Calculated properties

PET-OMat-S+D3(BJ) (machine-learned potential) gives wurtzite aluminum nitride a cell volume per atom of 10.4 Å³ per atom. Measurements on it find a volume of 10.43 Å³/atom (diffraction).

r2SCAN meta-GGA predicts that La2SeSF2 [P4mm] (at 300 K) has a median mean free path Λ of thermal energy carriers of 21 nm, a v_median of heat-carrying phonons of 2.5 km s⁻¹ and a median τph (heat carriers) of 7.6 ps.

r²SCAN+rVV10 predicts that trigonal MgCl2 (0001) on a monoclinic HfSe3 (001) substrate has a W_sep of 0.211 J/m², a d_min (film–substrate) of 3.56 Å and an interface dipole potential step ΔV of -0.00364 eV.

rVV10 predicts that TeAsI [P3m1] has a cell volume per atom of 32.9 Å³ per atom.

r2SCAN meta-GGA predicts that a random solid solution of Fe0.75Mn0.25Al6 [Cmcm] has a cell volume per atom of 14.8 Å³ per atom.

r²SCAN-L predicts that CuAgCdSnS2Se2 [P1] has a cell volume per atom of 24.7 Å³ per atom.

r2SCAN meta-GGA gives Zr4Co3Al16 [P4/mmm] a per-atom electron population of the occupied Zr(4d) states of 3.4, a band center ε_4d − EF of occupied Zr states of -2.80 eV, a per-atom electron population of the occupied Co(3d) states of 8.2, a band center ε_3d − EF of occupied Co states of -2.17 eV, a per-atom electron population of the occupied Al(3p) states of 2.2 and a band center ε_3p − EF of occupied Al states of -3.96 eV.

r2SCAN meta-GGA gives Sc2Mg2Ni [I4/mmm] an imaginary part of the interband dielectric function at 0.5 eV of 57, an imaginary part of the interband dielectric function at 0.75 eV of 42, an imaginary part of the interband dielectric function at 1 eV of 28, an imaginary part of the interband dielectric function at 1.25 eV of 29, an imaginary part of the interband dielectric function at 1.5 eV of 24 and an imaginary part of the interband dielectric function at 2 eV of 17.

r²SCAN+rVV10 gives K4Na2SbAs [P-6m2] (at 300 K) a phonon thermal conductivity along the a axis of 1.1 W/m·K, a lattice contribution to the b-axis thermal conductivity of 1.1 W/m·K and a LTC along the c-axis of 0.93 W/m·K.

r²SCAN + spin-orbit coupling predicts that NiPd14Sb [Amm2] has a spin contribution to the magnetization of 0.17 T.

r2SCAN meta-GGA gives ZrCu6Al6 [Immm] a reflectance at 450 nm of 53 %, a reflectance at 550 nm of 55 %, a reflectance at 633 nm of 56 % and a reflectance at 650 nm of 56 %.

r²SCAN+rVV10 shifted to the HSE06 gap predicts that TlPtH2Cl8 [C2/m] has a static index of refraction (electronic only) of 2.26, an electronic contribution to the dielectric constant of 5.13, a real part of the complex refractive index at 589 nm of 2.31, an optical anisotropy Δn in the long-wavelength limit of 0.235, a birefringence (λ = 589 nm) of 0.491 and a direct-transition absorption onset at α = 1 × 10⁴ cm⁻¹ of 0.98 eV.

r2SCAN meta-GGA predicts that YAlGeO5 [Pbam] has a lattice thermal conductivity κa at room temperature from r2SCAN BTE calculations of 9.25 W/m·K, a phonon thermal conductivity along b at room temperature from r²SCAN Boltzmann transport calculations of 11.21 W/m·K, a phonon thermal conductivity along the c axis at room temperature from r2SCAN Boltzmann transport calculations of 12.22 W/m·K, a phonon mean free path at which the normalized cumulative κL reaches 0.5 (BTE with r2SCAN, T = 300 K) of 68.5 nm, a directionally averaged lattice thermal conductivity κl at room temperature for a monoisotopic composition (Peierls–Boltzmann equation, r2SCAN) of 11.03 W/m·K and a Γ_4ph/Γ_total of heat-carrying phonons at room temperature (r2SCAN, BTE) of 2.7 %.

r²SCAN+rVV10 predicts that Sr2GeTe2S2 [P21/m] has a bandgap pressure coefficient αP of -98.1 meV/GPa, a calculated change in band gap per unit volumetric strain of 3.53 eV, a calculated rate of change of the minimum vertical gap with the natural logarithm of volume of 2.11 eV and a modulus of hydrostatic compression of 36.0 GPa.

r²SCAN+rVV10 gives monoclinic HfSe3 (10-1) on a cubic Rb2SnCl6 (110) substrate a W_sep of 0.229 J/m², a d_min (film–substrate) of 3.07 Å and an interface dipole potential step ΔV of 0.415 eV.

HSE06 hybrid DFT gives Co4PtAl5 [P4/mmm] a softest optical mode frequency at q = 0 (negative if unstable) of 58.33 cm-1.

r²SCAN+rVV10 gives zinc azide [P21/c] a compression modulus of 28 GPa.

HSE06 hybrid DFT gives the (010) surface of PbTiO3 [C2/m] (7.6 Å film) a calculated band gap of 3.75 eV.

r2SCAN meta-GGA predicts that CuInGa [F-43m] has a reflectance trough wavelength of 690 nm and a reflectivity at the dip wavelength of 53 %.

r²SCAN+rVV10 predicts that Sn2TeS [R-3m] has a distance between the nearest tin and sulfur atoms of 2.92 Å and a distance between the nearest tin and tellurium atoms of 3.14 Å.

r2SCAN meta-GGA predicts that BaNi2S4 [P21/m] (T = 600 K) has a cubic-to-harmonic force ratio in percent at classical thermal displacements of 25, a percent of heat-carrying phonon scattering due to four-phonon processes of 10 and a coherence contribution to lattice thermal conductivity in percent of 8.

r2SCAN meta-GGA gives Fe2Ge3 [R-3c] an unscreened Drude plasma frequency ħω_p of 1.89 eV, a lowest principal unscreened plasma frequency of 1.57 eV, a ħω of the lowest plasmon of 18.38 eV, a solar absorptance at zero transmittance of 49 %, a visible light transmittance of a 10 nm film of 16 % and a spectral width of the hyperbolic regime of 0.00 eV.

r²SCAN+rVV10 with HSE06 band edges gives the Ag (111)/LaPO4 (001) (monazite structure) interface a Schottky barrier to the conduction band of 3.24 eV.

r²SCAN+U gives PbMn2SnO8 [Cmmm] (at 600 K) a median mean free path Λ of thermal energy carriers of 15 nm, a v_median of heat-carrying phonons of 3.4 km s⁻¹ and a median τph (heat carriers) of 4.9 ps.

r2SCAN meta-GGA gives Pt2Cu5Ga [Pbam] a real part of the dielectric function at 633 nm of -11 and an ε2 at 633 nm of 16.

r2SCAN meta-GGA predicts that NbCd3 [Pm-3m] has a distance between the nearest niobium and cadmium atoms of 3.02 Å.

r²SCAN+rVV10 predicts that cubic ZrN (100) on a tetragonal SnO (001) substrate (remark: this method failed a lab check: work of separation) has a W_sep of 0.69 J/m².

r2SCAN meta-GGA predicts that CaIr2GaGe [P4/nmm] has a density of states at the Fermi energy including spin-orbit interaction of 0.36 per eV per atom.

DFT (PBEsol) predicts that Cs3RbN6I2 [P4] has a cell volume per atom of 28.3 Å³ per atom.

r2SCAN meta-GGA gives a self-localized hole in SrLuCuS3 [Cmcm] (remark: no self-trapped carrier was found) an energy gain upon self-trapping of 0.00 eV.

r2SCAN meta-GGA gives NaTlCO3 [C2/m] an energy above hull (E_hull) of 21 meV/atom, a cohesive energy of the solid of 4.75 eV per atom, a crystal density of 5.64 g/cc and a SOC-corrected formation energy of -1.505 eV per atom.

r2SCAN meta-GGA predicts that BaMg12Au6 [R-3m] has a G-modulus of 18.7 GPa, an elastic modulus of 49.3 GPa, a lateral contraction ratio ν of 0.32, a crystal density of 6.28 g/cc, a modulus of hydrostatic compression of 45.1 GPa and a universal anisotropic index of 1.1.